With HSE, we obtain for calcite-type InBO3 (#167) a calculated band-gap energy of 4.79 eV. In experiments on InBO3 (R-3c), the band gap is 5.4 eV (powder).